Simulation summary

formula  symmetry  case  method  remark  result  observed
Mn-Fe-Al compound Mn<sub>2</sub>FeAl  P4/mmm  -  WC  -  net moment 1.32 μB/atom  -
Rb3Ca2HgF9  P-3m1  -  HSE06  -  calculated least direct gap 5.76 eV; calculated band gap with spin-orbit coupling 5.59 eV; calculated least direct gap with spin-orbit coupling 5.64 eV  -
Ta5Mo2  C2/m  -  r2SCAN  -  plasma frequency 6.16 eV; rms Fermi velocity 5.42 ×10⁵ m/s; resistivity times mean free path 7.42 ×10⁻¹⁶ Ω m²; lowest plasma frequency 5.13 eV; highest plasma frequency 7.29 eV; resistivity times mean free path along best axis 5.15 ×10⁻¹⁶ Ω m²  -
Ti2TaV3C4  P-3m1  -  optB88-vdW+SOC  -  density of states within about 0.2 eV of the Fermi level 0.538 states/eV per atom; largest spin moment on one atom 0.637 μB; largest orbital moment on one atom, in size 0.002 μB  -
mercury neptunium tin chloride HgNpSnCl<sub>6</sub>  P312  -  HSE06  -  calculated band gap 1.48 eV  -
Co-Pd-Ni compound Co<sub>2</sub>Pd<sub>3</sub>Ni<sub>3</sub>  Pm  -  PBEsol  -  volume 12.1 Å³/atom  -
Sr2SnCl8  C2/m  -  PBEsol  -  calculated smallest direct gap 1.988 eV  -
Y-Pd-Cu compound YPdCu  C2/m  -  r2SCAN  -  field gradient Vzz (Cu) 3.65 ×10²¹ V/m²; field gradient's asymmetry (Cu) 0.26; quadrupole coupling size (Cu) 19.4 MHz; highest NQR line (Cu) 9.83 MHz  -
La-Ru-Ga compound La<sub>2</sub>RuGa<sub>2</sub>  C2/m  -  r2SCAN  -  resistivity times mean free path along worst axis 42.7 ×10⁻¹⁶ Ω m²  -
AlRu2B2  P4/mbm  -  r2SCAN+SOC  -  energy of formation -0.35 eV/atom  -
Cu-Ag compound Cu<sub>7</sub>Ag  Cmmm  (010)-oriented surface, top layer 2 Cu, then Cu  r2SCAN  -  work function 4.42 eV  -
Li2TeIBr5  Cm  +2% uniaxial strain along [100], other dimensions held  PBEsol+D3(BJ)  -  calculated band gap 1.75 eV  -
bismuthinite (Bi2S3)  Pnma  -  r2SCAN+rVV10  -  energy above hull 0.0 meV/atom; cohesive energy 3.32 eV/atom; density 6.81 g/cm³; formation energy with spin-orbit coupling -0.330 eV/atom  cohesive energy 1393.7 kJ/mol (298.15 K, enthalpy of atomisation at 298 K), density 6.73 g/cm³, formation enthalpy -143.1 kJ/mol (bismuthinite)
K3ErSc2S6  C2/m  -  r2SCAN  4f levels left out  energy above hull 5 meV/atom; density 3.30 g/cm³  -
Ba-La-Pd-Ga compound BaLaPd<sub>2</sub>Ga<sub>2</sub>  P-3m1  -  r2SCAN  -  energy of formation -0.75 eV/atom  -
Pd3ZnSb8  R-3  -  r2SCAN  -  elastic constant (C11) 121 GPa; elastic constant (C12) 63.5 GPa; elastic constant (C13) 63.9 GPa; elastic constant (C33) 119 GPa; elastic constant (C44) 38.9 GPa; elastic constant (C14) 11.2 GPa  -
Mg-Zr compound MgZr<sub>2</sub>  R-3m  -  r2SCAN  -  superconducting gap 0.20 meV; gap spread 54 %; London penetration depth 71 nm; coherence length 340 nm; Sommerfeld coefficient with phonon enhancement 4.8 mJ/(K² mol of formula units); states of both spins at Fermi level 0.44 per eV per atom  -
scandium platinum carbide Sc<sub>3</sub>PtC  Imma  V<sub>Sc</sub>[0] (13-fold site), 30 atoms per supercell  r2SCAN  doubtful: a label or description may not fit the structure that was computed  mean outward shift of the defect site's first shell of neighbours 0.057 Å; largest shift of a host atom 0.622 Å  -
Ba<sub>2</sub>Sc<sub>2</sub>(B<sub>2</sub>O<sub>5</sub>)(BO<sub>3</sub>)<sub>2</sub>  C2/c  O<sub>i</sub>, Δμ at the growth limit of lowest defect ΔH<sub>f</sub>  r2SCAN with HSE06 band edges  further charges may be stable  formation energy with Fermi level in mid gap 1.65 eV  -
TaNbN2  P321  As substituting for N (next to 2 Nb and 3 Ta), 1 in 18  r2SCAN+SOC  doubtful: it includes the strain energy of another functional's geometry  substitution energy 5.78 eV  -
zirconium vanadium arsenide ZrVAs  I4/mmm  -  r2SCAN  -  unscreened plasma energy of free electrons 3.47 eV; least unscreened plasma energy over polarisations 3.07 eV; lowest plasmon 19.40 eV; sunlight absorbed by an opaque piece 44 %; daylight through a 10 nm film 19 %; width of hyperbolic range 0.00 eV  -
lithium barium gallium sulfide LiBa<sub>2</sub>GaS<sub>4</sub>  P2<sub>1</sub>/m  -  r2SCAN+rVV10  -  mean Bader basin volume (Li) 3.6 Å³; mean Bader basin volume (Ba) 26.4 Å³; mean Bader basin volume (Ga) 12.1 Å³; mean Bader basin volume (S) 32.3 Å³  -
sodium silver rhodium fluoride NaAg<sub>2</sub>RhF<sub>6</sub>  R-3  -  r2SCAN shifted to the HSE06 gap  -  refractive index at long wavelengths 1.68; electronic permittivity 2.81; refractive index at 589 nm 1.70; birefringence at long wavelengths 0.015; birefringence at 589 nm 0.018; Abbe number 41  -
β-GeS2  P21/c  Ge vacancy, site 4e at 0.34 0.5 0.7  HSE06  further charges may be stable  transition level above valence band (+2/+1) 0.98 eV; transition level below conduction band (+2/+1) 2.49 eV; transition level above valence band (+1/0) 1.02 eV; transition level below conduction band (+1/0) 2.45 eV; transition level above valence band (0/-2) 2.53 eV; transition level below conduction band (0/-2) 0.94 eV  -
Ti-Co-In compound Ti<sub>5</sub>Co<sub>6</sub>In  P-3m1  -  r2SCAN  -  largest atomic moment 1.41 μB; magnetisation 0.36 T; size of the spin polarisation at Fermi level 91 %; lead of parallel spins over the best other order 56 meV per magnetic atom  -
BaPdZn3  Pm-3m  at 6 GPa  HSEsol  -  calculated band gap 0.00 eV  -
strontium iridium oxide Sr<sub>3</sub>IrO<sub>6</sub>  P2<sub>1</sub>/c  -  derived from displacements and Berry phases for the dielectric response (r2SCAN)  -  lowest polar vibration 87 cm⁻¹  -
ScMnCoSi2  I-4m2  -  r2SCAN  -  resistivity times mean free path along worst axis 24.3 ×10⁻¹⁶ Ω m²; spin polarisation of current 55 %  -
C40 HfSn<sub>2</sub>  -  -  r2SCAN  -  absorption of a small sphere in water (400 to 700 nm) 12 μm²/μm³; absorption of a small sphere in water (700 to 1350 nm) 4.3 μm²/μm³  -
W-Pd compound WPd<sub>7</sub>  I4/mmm  -  r2SCAN  -  resistivity times mean free path along worst axis 13.5 ×10⁻¹⁶ Ω m²  -
C10H6N2O4  P-1  at 4.5 GPa  rVV10  doubtful: the cell isn't fully relaxed  volume 8.4 Å³/atom  C10H6N2O4 (P-1) at ambient pressure: volume 10.78 Å³/atom (diffraction)
Co6OF11  Cm  -  r2SCAN+U shifted to the HSE06 gap  -  onset of direct absorption at 1 per μm 2.85 eV; calculated onset above band gap 0.13 eV; direct absorption at 589 nm 0.00 per μm; efficiency of an ideal solar cell 0.5 μm thick by direct absorption 5.6 %  -